Simulation summary

[r2SCAN] orthorhombic MoTiN2(0 1 0) slab [Pmmn, orthorhombic], half a plane of N termination above TiMo: surface energy = 3.17 J/m²
[r2SCAN] tetragonal Co2VTi [P4/mmm, tetragonal]: magnetisation = 0.69 T, spin polarisation at Fermi level = 72 %
[r2SCAN] monoclinic V4CuO11(0 1 0) slab [Cm, monoclinic], V4CuO11 termination above V4CuO11: moment within spheres of topmost atoms (Cu) = 0.60 μB
[PBEsol] trigonal Ni3Ti2ZrSi3 [P3m1, trigonal], +3% biaxial strain in the (0001) plane, other dimensions held: energy relative to the unstrained cell = 30.36 meV/atom, mean in-plane stress, positive in tension = 10.34 GPa
[r2SCAN+rVV10] orthorhombic PBr7 [Pnma, orthorhombic]: mean electron mass = 1.40 electron masses
[EAM (force field)] tetragonal Cu3Pt2Co2 [I4mm, tetragonal]: shear modulus (Hill average) = 51.62 GPa, Young's modulus (Hill average) = 139.5 GPa, elastic constant C11 = 233.7 GPa, elastic constant C12 = 93.12 GPa, elastic constant C13 = 140.8 GPa, elastic constant C33 = 189.8 GPa
[r2SCAN+rVV10 with HSE06 band edges] LiTlHPO3 [C2], P vacancy, in equilibrium with the phases into which the crystal would decompose: formation energy with Fermi level at valence band top (charge +1) = 6.83 eV, formation energy with Fermi level at valence band top (charge 0) = 7.70 eV, formation energy with Fermi level at valence band top (charge -1) = 9.77 eV, formation energy with Fermi level at valence band top (charge -2) = 12.38 eV, formation energy with Fermi level at valence band top (charge -3) = 15.79 eV
[r2SCAN+rVV10 with HSE06 band edges] CuAl(10-1) (C2/m) on top of BaMg2Sb2(0001) (P-3m1) (remark: this method failed a lab check: a barrier's change between two metals on one substrate): electron barrier = 0.41 eV, hole barrier = 0.75 eV
[r2SCAN+rVV10 with HSE06 band edges] GeSe(001) (Pnma) on top of CaMg2As2(0001) (P-3m1): valence offset (film less substrate) = 0.02 eV, conduction offset (film less substrate) = -0.49 eV
[SevenNet-l3i5 (machine-learned potential)] cubic Ag3V [Pm-3m, cubic]: lowest optical phonon at the zone centre (negative if imaginary) = 93.33 cm⁻¹
[phonons at Γ and the response to a field (r2SCAN)] orthorhombic Cu2SiS3 [Cmc2_1, orthorhombic]: static permittivity, as AMSET was given it = 9.5, polar phonon's effective energy = 50 meV
[HSE06+SOC] monoclinic Ca4Te2SeS [P2/m, monoclinic], valence-band holes: Seebeck coefficient at 300 K (doping 1e+18 per cm³) = 386 μV/K, Seebeck coefficient at 300 K (doping 1e+19 per cm³) = 199 μV/K, Seebeck coefficient at 300 K (doping 1e+20 per cm³) = 68 μV/K, Seebeck coefficient at 300 K (doping 1e+21 per cm³) = 28 μV/K
[r2SCAN+rVV10] hexagonal Ni2La2I [P-6m2, hexagonal]: permittivity at 633 nm (ε1) = 2.4, permittivity at 633 nm (ε2) = 11
[an estimate of Ce³⁺'s light (PBEsol ΔSCF and a learned potential's force constants)] YPO4 [P21/c]: estimated Stokes shift of Ce³⁺ = 0.63 eV, estimated width of each of Ce³⁺'s two emission bands at 300 K = 315 meV
[r2SCAN+rVV10] K2LiSbI6 [R3], 121Sb Mössbauer spectrum: isomer shift against InSb (Sb) = -8.53 mm/s, quadrupole coupling (Sb) = -0.01 mm/s, field gradient Vzz (Sb) = 0.022 ×10²¹ V/m², field gradient's asymmetry (Sb) = 0.00
[r2SCAN] double perovskite NbInBa2O6: vibrational free energy (50 K) = 54 meV/atom, vibrational free energy (100 K) = 51 meV/atom, vibrational free energy (200 K) = 38 meV/atom, vibrational free energy (298 K) = 17 meV/atom, vibrational free energy (600 K) = -87 meV/atom, vibrational free energy (1000 K) = -282 meV/atom